We ran DFT-r2SCAN on tetragonal Zn₅IrRh₂Mg₂ [P4/mbm, tetragonal] and found that its permittivity at 633 nm (ε1) is 4.5 and its permittivity at 633 nm (ε2) is 12.
In the lab, WO3 (P21/c) shows a volume of 13.22 Å³/atom (diffraction). When monoclinic WO3 [P21/c] is calculated with revTPSS, the volume is 14.1 Å³ per atom.
When tetragonal SnSrLi₂Se₄ [I4̄2m, tetragonal] is calculated with DFT-HSE06, the theoretical least direct gap is 2.62 eV and the theoretical band gap with spin-orbit coupling is 2.61 eV.
We ran r²SCAN+rVV10 with HSE06 band edges on Li on Ca's site in Ca2SiSe4 [Pnma] (site 4c at 0.23 0.25 0.48) (remark: further charges may be stable) and found that its zero phonon line (electron capture at charge 0) is 2.64 eV, its relaxation energy (electron capture at charge 0) is 0.63 eV, its mean phonon energy (electron capture at charge 0) is 28 meV, its lower bound on the Huang Rhys factor (electron capture at charge 0) is 22.9, its classical barrier to nonradiative capture (electron capture at charge 0) is 1.59 eV and its emission peak if radiative (electron capture at charge 0) is 2.01 eV.
When the (001) surface plane of orthorhombic CoGe (cobalt monogermanide) [Pnma, orthorhombic] (Ge termination above Co) is calculated with DFT-r2SCAN, the tensile surface stress averaged over directions is 0.5 N/m.
When hexagonal NiSc₆P₂ [P6̄2m, hexagonal] is calculated with DFT-r2SCAN, the states at the Fermi level per eV per atom of its element (Sc 3d) is 0.74, the states at the Fermi level per eV per atom of its element (Ni 3d) is 0.25 and the states at the Fermi level per eV per atom of its element (P 3p) is 0.055.
We ran r²SCAN+rVV10 on PbTiO3 [R-3] and found that its rms displacement along one axis at 298 K (Pb) is 0.103 Å, its rms displacement along one axis at 298 K (Ti) is 0.103 Å and its rms displacement along one axis at 298 K (O) is 0.109 Å.
We ran r²SCAN+rVV10 on monoclinic MnAgSrTe₃ [P2₁/m, monoclinic] and found that its states at the Fermi level per eV per atom of its element (Ag 4d) is 0.075, its states at the Fermi level per eV per atom of its element (Sr 4d) is 0.19, its states at the Fermi level per eV per atom of its element (Mn 3d) is 0.32, its states at the Fermi level per eV per atom of its element (Te 5s) is 0.017 and its states at the Fermi level per eV per atom of its element (Te 5p) is 0.69.
We ran BEEF-vdW on orthorhombic Co₅Si [Cmmm, orthorhombic] and found that its density of states within about 0.2 eV of the Fermi level is 1.206 states/eV per atom, its spin polarisation near the Fermi level is -62.60 % and its largest spin moment on one atom is 1.463 μB.
We ran DFT-r2SCAN on Ir3Au2In8 [Cmmm] and found that its states at the Fermi level per eV per atom of its element (Ir 5d) is 0.37, its states at the Fermi level per eV per atom of its element (Au 5d) is 0.079, its states at the Fermi level per eV per atom of its element (In 5s) is 0.069 and its states at the Fermi level per eV per atom of its element (In 5p) is 0.21.
When Lu6InPbC2 [P4/mmm] (1 + 1 superlattice) is calculated with mBEEF (remark: doubtful: it includes the strain energy of another functional's geometry), the formation energy is -0.66 eV per atom.
We ran DFT-r2SCAN on KSr(CO3)F [P-6m2] and found that its largest Pockels coefficient is 4.89 pm/V, its largest n3r is 17.7 pm/V and its largest n3r over the permittivity along the field is 1.33 pm/V.
We ran r²SCAN+rVV10 on the (001) surface plane of orthorhombic Cs₂MoS₄ (caesium tetrathiomolybdate) [Pnma, orthorhombic] (Cs termination above 2 S, from the bulk band edges) and found that its surface ionization energy is 5.21 eV.
When Rb2K2ZrPo4 [P21/c] is calculated with DFT-r2SCAN, the volume is 47.4 Å³ per atom.
When ZnTe (F-43m) is measured, the thermal conductivity is 18 W/(m K) (300 K) and the thermal conductivity is 0.18 W/(cm K), or 18 W/(m K) (cubic, 300 K). When sphalerite zinc telluride is calculated with DFT-HSE06, the lattice thermal conductivity along a at 300 K by the Boltzmann equation in HSE06 is 17.35 W/(m K), the lattice thermal conductivity along b at 300 K by the Boltzmann equation in HSE06 is 17.35 W/(m K), the lattice thermal conductivity along c at 300 K by the Boltzmann equation in HSE06 is 17.35 W/(m K), the free path beyond which half of the heat is carried at 300 K by the Boltzmann equation in HSE06 is 351.8 nm, the mean lattice thermal conductivity with one isotope of each element at 300 K by the Boltzmann equation in HSE06 is 18.01 W/(m K) and the share of the heat-carrying phonons' scattering that is by four-phonon collisions at 300 K by the Boltzmann equation in HSE06 is 19.1 %.
We ran PBEsol0 on a Sb_Cu center in orthorhombic PtCuCaO₄ [Imma, orthorhombic] (1/4 substitution) and found that its theoretical widest gap near the Fermi level is 1.046 eV, its theoretical gap between filled and empty levels is 0.000 eV, its net spin moment of the cell is 2 μB and its largest spin moment on one atom is 0.692 μB.